formula, symmetry, functional, remark, result, experiment
Sc15VFeRu8Pt7, No. 160, r2SCAN, the magnetic order is undecided, maximum magnetic moment on an individual atom 2.24 μB; spontaneous magnetization 0.01 T; modulus of the electron spin polarization P(EF) 16 %, -
MnSnO4, No. 60, r2SCAN+rVV10, -, "maximum magnetic moment on an individual atom 2.48 μB; spontaneous magnetization 0.00 T; lowest energy among non-FM spin configurations, referenced to FM -13.1 meV per magnetic atom", -
Mn3GeB, No. 221, r2SCAN, -, "maximum magnetic moment on an individual atom 3.25 μB; spontaneous magnetization 1.79 T; modulus of the electron spin polarization P(EF) 6 %; lowest energy among non-FM spin configurations, referenced to FM 93 meV per magnetic atom", -
KRuF6, R-3m, r2SCAN, -, "maximum magnetic moment on an individual atom 1.62 μB; spontaneous magnetization 0.00 T; lowest energy among non-FM spin configurations, referenced to FM -3 meV per magnetic atom", -
LaTiAs2, No. 57, r2SCAN+rVV10, the magnetic order is undecided, "maximum magnetic moment on an individual atom 0.22 μB; spontaneous magnetization 0.00 T; modulus of the electron spin polarization P(EF) 0.00 %; lowest energy among non-FM spin configurations, referenced to FM -1 meV per magnetic atom", -
Cu4MgO5, No. 15, r2SCAN, -, "maximum magnetic moment on an individual atom 0.60 μB; spontaneous magnetization 0.00 T; lowest energy among non-FM spin configurations, referenced to FM -79 meV per magnetic atom", -
Nb6InBi, No. 200, r2SCAN+rVV10, -, maximum magnetic moment on an individual atom 0.07 μB; spontaneous magnetization 0.06 T; modulus of the electron spin polarization P(EF) 11 %, -
VMn4Co14, No. 2, r2SCAN, -, "maximum magnetic moment on an individual atom 3.41 μB; spontaneous magnetization 2.05 T; modulus of the electron spin polarization P(EF) 48 %; lowest energy among non-FM spin configurations, referenced to FM 66 meV per magnetic atom", -
La, No. 225, r2SCAN+rVV10, -, "maximum magnetic moment on an individual atom 0.14 μB; spontaneous magnetization 0.00 T; modulus of the electron spin polarization P(EF) 14 %; lowest energy among non-FM spin configurations, referenced to FM 6 meV per magnetic atom", -
Mn2TiSi, No. 225, r2SCAN, -, maximum magnetic moment on an individual atom 1.34 μB; spontaneous magnetization 0.49 T; modulus of the electron spin polarization P(EF) 100 %, -
schreibersite (Fe2NiP), -, r2SCAN, -, "maximum magnetic moment on an individual atom 2.71 μB; spontaneous magnetization 1.26 T; modulus of the electron spin polarization P(EF) 48 %; lowest energy among non-FM spin configurations, referenced to FM 31 meV per magnetic atom", -
RbCr3S5, C2/m, r2SCAN, the magnetic order is undecided, "maximum magnetic moment on an individual atom 2.77 μB; spontaneous magnetization 0.00 T; lowest energy among non-FM spin configurations, referenced to FM -16 meV per magnetic atom", -
FeSnAs, No. 11, r2SCAN+rVV10, -, "maximum magnetic moment on an individual atom 1.93 μB; spontaneous magnetization 0.00 T; modulus of the electron spin polarization P(EF) 0.00 %; lowest energy among non-FM spin configurations, referenced to FM -120 meV per magnetic atom", -
Cr25Ge3, No. 115, r2SCAN, -, maximum magnetic moment on an individual atom 2.75 μB; spontaneous magnetization 0.06 T; modulus of the electron spin polarization P(EF) 29 %, -
Ti4Co6Rh2In3Ge, No. 166, r2SCAN, the magnetic order is undecided, "maximum magnetic moment on an individual atom 1.40 μB; spontaneous magnetization 0.00 T; modulus of the electron spin polarization P(EF) 0.00 %; lowest energy among non-FM spin configurations, referenced to FM -2 meV per magnetic atom", -
Ni2Rh3O8, No. 166, r2SCAN+U, -, "maximum magnetic moment on an individual atom 1.71 μB; modulus of the electron spin polarization P(EF) 96 %; lowest energy among non-FM spin configurations, referenced to FM -30 meV per magnetic atom", -
Ca6FeCr5O24, I-4m2, r2SCAN+U, the magnetic order is undecided, "maximum magnetic moment on an individual atom 1.39 μB; spontaneous magnetization 0.05 T; lowest energy among non-FM spin configurations, referenced to FM 0.0 meV per magnetic atom", -
V5O12, No. 14, r2SCAN+U, the magnetic order is undecided, "maximum magnetic moment on an individual atom 0.69 μB; spontaneous magnetization 0.05 T; lowest energy among non-FM spin configurations, referenced to FM 0.0 meV per magnetic atom", -
Ti4CrCuGe5, I222, r2SCAN, -, "maximum magnetic moment on an individual atom 2.44 μB; spontaneous magnetization 0.00 T; modulus of the electron spin polarization P(EF) 0.00 %; lowest energy among non-FM spin configurations, referenced to FM -52 meV per magnetic atom", -
NiRh3O8, Fmmm, r2SCAN, the magnetic order is undecided, "maximum magnetic moment on an individual atom 1.03 μB; spontaneous magnetization 0.18 T; modulus of the electron spin polarization P(EF) 30 %; lowest energy among non-FM spin configurations, referenced to FM 4 meV per magnetic atom", -
AlCr4O12, R3c, r2SCAN+U, -, "maximum magnetic moment on an individual atom 2.26 μB; spontaneous magnetization 0.00 T; lowest energy among non-FM spin configurations, referenced to FM -18 meV per magnetic atom", -
GdAuTe2, No. 113, r2SCAN, the magnetic order is undecided, "maximum magnetic moment on an individual atom 7.02 μB; spontaneous magnetization 0.00 T; lowest energy among non-FM spin configurations, referenced to FM -1 meV per magnetic atom", -
KNiAsO4, No. 148, r2SCAN+U, -, "maximum magnetic moment on an individual atom 1.71 μB; spontaneous magnetization 0.00 T; lowest energy among non-FM spin configurations, referenced to FM -5 meV per magnetic atom", "ordered moment 1.8 μB (for Ni, neutron powder diffraction)"
Ti3CuAu2, No. 51, PBEsol, the magnetic order is undecided, "maximum magnetic moment on an individual atom 0.55 μB; spontaneous magnetization 0.00 T; modulus of the electron spin polarization P(EF) 0.00 %; lowest energy among non-FM spin configurations, referenced to FM -3 meV per magnetic atom", -